## monoclinic Rb3Tm2BiS6 [C2/m, no. 12]
r2SCAN+rVV10 results
hole mass (along a): 0.95 m_e
hole mass (along b): 1.1 m_e
hole mass (normal to the ab plane): 13 m_e

## hcp Co [P63/mmc]
DFT (r2SCAN) results
formation energy: 0.03 eV per atom
experiment: Co (face-centered cubic, Fm-3m): formation enthalpy 0.11 kcal/mol (298 K, relative to hexagonal Co)

## trigonal Ba3OS2 [P-3m1, no. 164]
r2SCAN+rVV10 and r2SCAN results
strongest infrared line: 111 cm-1
strongest infrared line's intensity: 1664 km/mol
total infrared intensity: 3083 km/mol
highest polar longitudinal frequency: 331 cm-1

## monoclinic Sr2CaYS4 [P2/m, no. 10]
DFT (r2SCAN) results
width of hyperbolic range: 0.00 eV
mean interband ε2 from 800 to 2500 nm: 0.63

## P-4m2 AlGaAs2(001) [zincblende (100)]/F-43m ZnSe(100) interface, coincidence cell 2
hybrid DFT (HSE06) results
remark: not checked against measurements
valence offset (film less substrate): 0.44 eV
conduction offset (film less substrate): -0.14 eV

## cubic Tl2RhF6 [Fm-3m, no. 225], -3% [110] uniaxial strain
DFT (PBEsol) results
density of states within about 0.2 eV of the Fermi level: 0.762 states/eV per atom
spin polarisation near the Fermi level: -88.26 %
largest spin moment on one atom: 0.521 μB
energy relative to the unstrained cell: 0.848 meV/atom
uniaxial stress, positive in tension: -0.599 GPa

## monoclinic LiCa2NpSe4 [P2/m, no. 10]
r2SCAN+rVV10 results
energy above hull: 25 meV/atom
cohesive energy: 4.71 eV/atom
density: 5.27 g/cm³
formation energy with spin-orbit coupling: -1.966 eV/atom

## tetragonal Hf2Ni3 [I4/mmm, no. 139]
DFT (r2SCAN) results
states at the Fermi level per eV per atom of its element (Hf 5d): 0.48
states at the Fermi level per eV per atom of its element (Ni 3d): 0.28

## trigonal IrSeCl [P3m1, no. 156]
r2SCAN+SOC results
r2SCAN gap with the coupling: 1.39 eV

## hexagonal Zr2TlB3 [P-6m2, no. 187]
DFT (r2SCAN) results
volume: 13.8 Å³ per atom

## rhombohedral Na3LiNp3Se8 [R-3m, no. 166]
r2SCAN+rVV10 results
electrons per atom (filled shells, Np 6d): 2.3
electrons per atom (filled shells, Np 5f): 3.9
band centre from the valence band top (filled shells, Np 5f): -1.00 eV
electrons per atom (filled shells, Se 4p): 4.6
band centre from the valence band top (filled shells, Se 4p): -1.97 eV

## rhombohedral Pb4CdSTe4 [R-3m, no. 166], (0001)-plane biaxial strain: +1.6%, cell clamped out of plane
DFT (PBEsol) results
lowest optical phonon at the zone centre (negative if imaginary): 28.05 cm⁻¹

## Ca3CoN3 [P63/m]
DFT (r2SCAN) results
remark: the magnetic order is undecided
largest atomic moment: 2.24 μB
magnetisation: 0.00 T

## monoclinic CoNi4Rh2Ir [P2/m, no. 10]
r2SCAN+SOC results
spin magnetisation: 0.85 T

## orthorhombic MnFePdNi [Pmmm, no. 47], under 3 GPa
DFT (PBEsol) results
density of states within about 0.4 eV of the Fermi level: 0.906 states/eV per atom
largest spin moment on one atom: 3.122 μB

## monoclinic ZnPb2I6 [C2/m, no. 12]
HISS results
computed smallest direct gap: 3.252 eV

## monoclinic Mn2Hf3S8 [C2/m, no. 12], 300 K
DFT (r2SCAN) results
lattice thermal conductivity within one 100 nm grain (a): 1.4 W/(m K)
lattice thermal conductivity within one 100 nm grain (b): 2.3 W/(m K)
lattice thermal conductivity within one 100 nm grain (c): 2.4 W/(m K)

## orthorhombic Ga2AsSb [Pmn2_1, no. 31], (100) surface plane, film thickness 4.2 Å
DFT (r2SCAN) results
computed band gap: 1.48 eV
experiment: bulk GaAs0.5Sb0.5 (alloy, F-43m): band gap 0.81 eV

## tetragonal Mn3Co4Ga [I4/mmm, no. 139]
DFT (r2SCAN) results
largest atomic moment: 3.12 μB
magnetisation: 1.55 T
size of the spin polarisation at Fermi level: 72 %
lead of parallel spins over the best other order: 92 meV per magnetic atom

## BiInS2 [P3m1]
r2SCAN+rVV10 results
mean electron effective mass: 0.54 electron masses

## trigonal Ba2H2Se [P-3m1, no. 164]
r2SCAN+rVV10 results
energy above hull: 40 meV/atom
cohesive energy: 3.68 eV/atom
density: 4.37 g/cm³

## tetragonal MoCo2Ga [I4/mmm, no. 139]
DFT (r2SCAN) results
net magnetic moment: 0.27 μB per atom

## monoclinic Sc5As2 [C2/c, no. 15]
DFT (r2SCAN) results
plasma frequency: 1.50 eV
rms Fermi velocity: 1.48 ×10⁵ m/s
resistivity times mean free path: 35.3 ×10⁻¹⁶ Ω m²
lowest plasma frequency: 1.32 eV
highest plasma frequency: 1.75 eV
resistivity times mean free path along best axis: 26.7 ×10⁻¹⁶ Ω m²

## cubic BaZrO3, using the r²SCAN-relaxed structure
CAM-B3LYP results
computed band gap: 7.91 eV
experiment: band gap 5.0 eV (perovskite, powder, optical spectroscopy)

## film of Pbam Ca2SnO4(010) on Pm-3m SrZrO3(110)
r2SCAN+rVV10 results
work of separation: 1.90 J/m²
shortest distance across: 2.04 Å
interface dipole: 0.75 eV

## rhombohedral TlLuS2 [R-3m, no. 166]
DFT (r2SCAN) results
mean Bader charge (Tl): 0.62 e
mean Bader charge (Lu): 1.99 e
mean Bader charge (S): -1.31 e

## tetragonal MoRh4Zn3 [P4/mmm, no. 123]
DFT (r2SCAN) results
volume: 13.7 Å³ per atom

## cubic Mg3TiCo2 [Fd-3m, no. 227]
DFT (r2SCAN) results
nearest neighbours (Ti–Co): 2.49 Å
nearest neighbours (Mg–Co): 2.78 Å

## monoclinic Ce5Hf2O12 [C2/m, no. 12]
r2SCAN+U results
field gradient Vzz (Hf): 12.3 ×10²¹ V/m²
field gradient's asymmetry (Hf): 0.19
quadrupole coupling size (Hf): 1004 MHz
highest NQR line (Hf): 214 MHz

## trigonal MgCu2P2 [P-3m1, no. 164]
DFT (r2SCAN) results
shear modulus: 29.0 GPa
Young's modulus: 78.8 GPa
Poisson ratio: 0.36
density: 4.53 g/cm³
hydrostatic bulk modulus: 94.3 GPa
universal anisotropy index: 0.99

## AgCuIn2Se4 [I-4], +3% shear strain between [001] and [100]
DFT (PBEsol) results
lowest optical phonon at the zone centre (negative if imaginary): 39.44 cm⁻¹

## orthorhombic CoGaAl2 [Cmcm, no. 63]
DFT (r2SCAN) results
unscreened plasma energy of free electrons: 3.11 eV
least unscreened plasma energy over polarisations: 2.82 eV
sunlight absorbed by an opaque piece: 43 %
daylight through a 10 nm film: 15 %
mean interband ε2 from 800 to 2500 nm: 37